BaCdSbF [P4/nmm], temperature: 300, mass of: Cd, mass: 65.4 | Boltzmann equation in r2SCAN+rVV10, with Cd's mass set to 65.4 | wave-like tunneling fraction of the lattice thermal conductivity at 300 K from the Boltzmann transport equation in r2SCAN with the mass of one element altered: 3.25 % | Γ_4ph/Γ_total of heat-carrying phonons at 300 K (r2SCAN, BTE, mass of one element changed): 8.2 % | mean free path Λ50 at which the normalized cumulative κ_lat reaches 0.5 (r²SCAN BTE, one element's mass modified, T = 300 K): 18.5 nm | κph,a (300 K, r2SCAN BTE, modified mass for one atomic species): 3.28 W/(m K) | phonon thermal conductivity along the b axis at T = 300 K from r²SCAN Boltzmann transport calculations with the mass of one atomic species modified: 3.28 W/(m K) | c-axis lattice thermal conductivity at 300 K from the Boltzmann transport equation in r2SCAN with the atomic mass of one element altered: 2.05 W/(m K)
CsRbSc2O4 [P-6m2] | hybrid DFT (HSE06) | calculated VBM–CBM gap: 4.07 eV
LiBe4P3 [R-3m] | DFT (r2SCAN) | Bader partial charge averaged over Li sites: 0.90 e | Bader partial charge averaged over Be sites: 1.62 e | Bader partial charge averaged over P sites: -2.46 e
In4Sn3O12(10-4) [P-1] | DFT (r2SCAN) | E_surf: 1.04 J/m^2
gallium nitride, silver diffusing interstitially, wurtzite, charge state +1 | DFT (r2SCAN) (remark: this method missed its lab check) | migration energy within the (0 0 1) plane: 0.31 eV
NbWB2 [Pmc21] | DFT (r2SCAN) | elastic constant C44: 170 GPa | elastic constant C55: 267 GPa | elastic constant C66: 211 GPa
SrGeWO6(11-22) [P312], terminated by a half-occupied layer of O, with O, a half-occupied layer of O and SrGeW beneath, from the bulk band edges | hybrid DFT (HSE06) | E_vac − E_CBM: 5.14 eV
Li2PtAl [F-43m] | DFT (r2SCAN) | volume: 13.6 A^3/atom [measured: volume 13.47 Å³/atom (diffraction)]
P21/c MoO2(10-1) on Pm-3m TmTl(110) | r2SCAN+rVV10 | W_sep: 2.45 J/m^2 | minimum interfacial distance: 2.05 Å | ΔΦ (MoO2 relative to TmTl): 0.95 eV
Ca4PdO6 [R-3c] | DFT (r2SCAN) | calcium phonon band centre: 221 cm⁻¹ | palladium phonon band centre: 270 cm⁻¹ | oxygen phonon band centre: 392 cm⁻¹
BaPd2SnSb [P21/m] | DFT (r2SCAN) | worst-axis resistivity scaling figure of merit ρ0 × λ: 28.8 ×10⁻¹⁶ Ω m²
tin monoxide [Pmn2_1] | r2SCAN+rVV10 | calculated minimum direct band gap: 2.327 eV [measured: SnO (P4/nmm): smallest direct gap 2.27 eV]
Sr2LaY [P4mm] | DFT (r2SCAN) | absorptive part of the interband relative permittivity at 3 eV: 4.6 | absorptive part of the interband relative permittivity at 5 eV: 1.9
BaAu3Sn4 [P4/mmm] | DFT (r2SCAN) | unscreened free-carrier plasma energy ħω_p: 4.91 eV | minimum principal-axis bare plasma energy ħω_p,min: 2.48 eV | lowest bulk plasmon energy: 11.62 eV | plasmonic figure of merit −ε′/ε″ at 633 nm: 0.33 | solar absorptance of an opaque sample: 33 % | daylight transmittance of a 10 nm film: 25 %
C16H24O6 [P-1] | r2SCAN+rVV10 | valence-band separation Ev1 − Ev2: 0.29 eV
Sr4GaSb4 [P4_2/nmc] | r2SCAN+rVV10 | calculated VBM–CBM gap: 0.00 eV
amorphous Nb2O5, scandium incorporated on the niobium site (Sc_{Nb}), mean over sites | DFT (r2SCAN) (remark: the same calculation in HSE06 failed its lab check; a learned potential made the glass) | trap level Et − Ev (0/−): 1.47 eV | trap level Et − Ev (−/2−): 0.48 eV | trap level Et − Ev (0/2−): 0.98 eV
Sr2SiPtO6 [I4/m] | hybrid DFT (HSE06) | volume: 11.0 A^3/atom
Ti2Pd2Cu2InAl [P-4m2] | DFT (r2SCAN) | color coordinate L*: 70 | CIE 1976 a* coordinate: 4 | yellowness (b*): 1 | chroma C*: 4
Cs3InBi2 [Ibam] | r2SCAN+rVV10 | hole mass along the a-axis: 1.1 m_e | hole effective mass along the c axis: 1.2 m_e | hole eff. mass (b direction): 4.8 m_e
YMn4Al8 [I4/mmm], (110) surface, ending in YMn2 over 2 Al | DFT (r2SCAN) | workfunction: 3.71 eV
Sr2Cu3 [Cmcm] | DFT (r2SCAN) | average Bader volume of Sr: 22.1 Å^3 | average Bader volume of Cu: 26.4 Å^3
Ga4B2N4AsP [Cm] | B1WC | calculated minimum direct band gap: 2.010 eV
SrScB12 [P4/mmm] | DFT (r2SCAN) | R(450 nm): 32 % | R(550 nm): 32 % | R(633 nm): 30 % | R(650 nm): 29 %
K2CaP2O6 [C2/m] | hybrid DFT (HSE06) | calculated VBM–CBM gap: 6.57 eV
PbCu(CO3)2 [P-1] | hybrid DFT (HSE06) | magnitude of the largest Cu magnetic moment within atomic spheres: 0.78 Bohr magnetons
monoclinic La2ZnMnO6 | r2SCAN+U | ΘCW: -8.8 K
Ca2Rh2B [C2/c] | DFT (r2SCAN) | color coordinate L*: 77 | CIE 1976 a* coordinate: -1 | yellowness (b*): 8 | chroma C*: 8
AlP(110) covered by Co2FeSi(110) | r2SCAN+rVV10 | minimum interfacial distance: 2.28 Å | interface dipole: 0.83 eV
HgZn2S3 [Fdd2], antisite sulfur on the zinc sublattice (S_{Zn}), site 8a at 0 0 1.0 | r2SCAN with HSE06 band edges | trap level Et − Ev (−/2−): 1.63 eV | trap depth Ec − Et (−/2−): 0.48 eV
C12H8F2OS [P-1] | r2SCAN+rVV10 | hole effective mass at 18° from [011]: 2.9 m_e | hole mass 14° off the a-axis: 5.4 m_e
K8SnP4 [Fd-3m] | r2SCAN+rVV10 | principal component of the electric field gradient at the tin site: 0.00 ×10²¹ V/m² | principal component of the electric field gradient at the phosphorus site: 9.88 ×10²¹ V/m² | EFG asymmetry (P): 0.00